First-principles data

Task: estimate the PBE result for Sn$_3$Zr$_5$C (P6$_3$/mcm, no. 193).
Answer: magnetic moment 0.0 μB per atom

Q: What does phonons alone in r2SCAN, at 300 K give for RhMgH$_2$ (P4/mmm, no. 123)?
A: The mean free path of electrons at 300 K in r2SCAN is 21.3 nm.

Task: estimate the r2SCAN result for PdTiAs (P$\bar{6}$2m, no. 189).
Answer: magnetic moment 0.0 μB per atom

Q: What does HSE06@PBE give for NbTaO$_5$ (Pmn2$_1$, no. 31) (+1% uniaxial strain along [001])?
A: The theoretical band gap is 4.1 eV.

As measured, In2O3 (Ia-3) has an electronic permittivity of 3.95 and a refractive index of 2.1.
Q: What does PBEsol give for corundum-type In2O3 (R-3c) (remark: doubtful)?
A: The mean electronic relative permittivity is 5.104 and the long-wavelength refractive index (mean over directions) is 2.259.

Task: estimate the r2SCAN, for one domain at 0 K result for SrO (P$\bar{6}$m2, no. 187).
Answer: size of the longitudinal piezoelectric coefficient d along c 0.0 pC/N

In the lab, Na3VO4 (phase not stated) shows a formation enthalpy of -420.2 kcal/mol (298 K).
Task: estimate the PBEsol result for Na3VO4 (Pnma) (compare: structure).
Answer: volume in PBEsol 12.53 Å³ per atom and formation energy in PBEsol -2.152 eV per atom

Q: What does r2SCAN give for Nb$_2$AgRbO$_6$ (R3m, no. 160)?
A: The magnetic moment is 0.0 μB per atom.

Q: What does LDA give for gamma-CuTi-type AgZr (+3.6% uniaxial strain along [110])?
A: The theoretical band gap is 0.0 eV.

Task: estimate the r2SCAN result for LaIrP (I41md).
Answer: resistivity at 300 K of a square wire 8 nm wide in r2SCAN 113.9 μΩ cm

Q: What does r2SCAN+U give for V$_9$O$_{10}$ (P$\bar{1}$, no. 2)?
A: The largest atomic moment is 2.15 μB, the magnetisation is 0.00 T and the lead of parallel spins over the best other order is -233 meV per magnetic atom.

Task: estimate the r2SCAN+rVV10 result for BaNa$_4$Te$_2$ (Pm, no. 6) (wavelength: 1550, thickness: 10).
Answer: redness a* 13, yellowness b* 18, chroma C* 22, share of sunlight that a flat surface absorbs 66 %, transmittance of daylight through a film 10 nm thick 91 % and width of the hyperbolic range of photon energy 0.82 eV

Experiment gives MgKF3 (Pm-3m) a refractive index of 1.404 (powder, at 589 nm, grain immersion).
Q: What does HSE06, of the electrons alone, at long wavelengths give for parascandolaite (MgKF$_3$)?
A: The birefringence is 0.000 and the refractive index is 1.410.

Q: What does PBEsol give for rock-salt HfC (Fm-3m)?
A: The phonon-limited resistivity at 300 K along the best direction is 13.35 μΩ cm, the ratio of the highest to the lowest resistivity by direction is 1.00 and the resistivity at 300 K of a square wire 8 nm wide is 37.7 μΩ cm.

Task: estimate the r2SCAN result for CaZnAsI (P-3m1) (remark: or more).
Answer: electron mass in the heaviest direction 50 mₑ

Q: What does PBEsol give for Cs2GeBr2F4 (I4/mmm)?
A: The formation energy is -2.2 eV per atom.